Calculated properties

Zr2TeSe3 (C2/m) by r2SCAN+rVV10 -> electron affinity E_EA of the free-standing monolayer 5.06 eV, overall nucleus-to-nucleus thickness of the 2D sheet 3.82 Å, monolayer strain on release from the crystal 0.0 %, repeat distance per layer in the bulk 6.40 Å, shortest interlayer contact 3.76 Å
Ba2InGaS5 (Cmc21, #36), holes by HSE06+SOC -> Seebeck coefficient α for a doping density of 1e+18/cm³ at 300 K 536 μV/K, Seebeck coefficient α for a doping density of 1e+19/cm³ at 300 K 341 μV/K, Seebeck coefficient α for a doping density of 1e+20/cm³ at 300 K 168 μV/K, Seebeck coefficient α for a doping density of 1e+21/cm³ at 300 K 62 μV/K
Na2MnGeO4 (Pc, #7) by r2SCAN+U -> G 26.1 GPa, Young's modulus 70.0 GPa, Poisson's ratio 0.34, density 3.56 g cm⁻³, B 72.6 GPa, A_U 0.38
hydrogen hexatitanate (C2/m, #12) by r2SCAN meta-GGA -> shortest O–H bond length 0.97 Å, shortest Ti–O bond length 1.75 Å
Ca2WO5(20-1) surface (C2, #5), Ca-terminated, with O beneath, from the bulk band edges by HSE06 hybrid DFT -> conduction band minimum below the vacuum level 1.25 eV
MgHfMoO6 (P42nm) by r2SCAN meta-GGA -> bulk modulus divided by modulus of rigidity 1.99, longitudinal wave speed c_L 6.81 km/s, S-wave velocity V_S 3.74 km/s, Debye velocity 4.16 km/s, Debye temp. 550 K, glass limit of κ_lat 1.6 W/(m·K)
Rb2GeS3 (C2/m, #12) by r2SCAN+rVV10 -> bulk modulus divided by modulus of rigidity 2.83, longitudinal wave speed c_L 3.07 km/s, S-wave velocity V_S 1.50 km/s, Debye velocity 1.69 km/s, Debye temp. 162 K, glass limit of κ_lat 0.35 W/(m·K)
hexagonal perovskite Ba5Ta4O15, -1.6% uniaxial strain along [1-100] by HSE06 hybrid DFT -> calculated electronic band gap 4.68 eV; vs observed: unstrained Ba5Ta4O15 (P-3m1): band gap 3.98 eV (powder, UV-vis diffuse reflectance)
KScIn2Br6 (R3), R3 order with 80% unlike pairs by HSE06 hybrid DFT (remark: doubtful: a label or description may not fit the structure that was computed) -> calculated electronic band gap 3.58 eV
Al2In2PAsSb2 (Fmm2, #42), -2% uniaxial strain along [100] by r2SCAN+D3(BJ) -> calculated smallest valence-to-conduction band gap at the same k-point 0.511 eV
MgScReN4 (P4122, #91) by r2SCAN meta-GGA -> incompressibility 182 GPa
Sr4OI6 (P63mc, #186), at 300 K by r2SCAN+rVV10 -> phonon frequency below which 50% of the heat is carried 23 1/cm, phonon frequency below which 90% of the heat is carried 85 1/cm
CsTl2Sc3F12 (R-3m) by r2SCAN shifted to the HSE06 gap+SOC -> lowest photon energy with direct absorption coefficient α_dir ≥ 1 μm⁻¹ 6.35 eV, calculated absorption onset relative to the band gap 0.22 eV, lowest photon energy with direct absorption coefficient α_dir ≥ 10 μm⁻¹ 6.44 eV, optical absorption coefficient for vertical transitions at a wavelength of 589 nm 0.00 per μm, ideal solar cell efficiency η (thickness L = 0.5 μm, direct absorption) 0.0 %
Sc4TlS2(023) surface (Cmcm, #63) by r2SCAN+rVV10 -> surface formation energy 1.28 J m-2
lithium hexafluoroarsenate (R-3, #148), arsenic self-interstitial, in the growth that favours it most by r2SCAN with HSE06 band edges (remark: further charges may be stable) -> ΔH_f (E_F = E_VBM + E_g/2) 1.53 eV
Sr4BiNTe (Cmcm) by r2SCAN+rVV10 -> G 27.1 GPa, Young's modulus 66.8 GPa, Poisson's ratio 0.23, density 5.29 g cm⁻³, B 41.8 GPa, A_U 0.38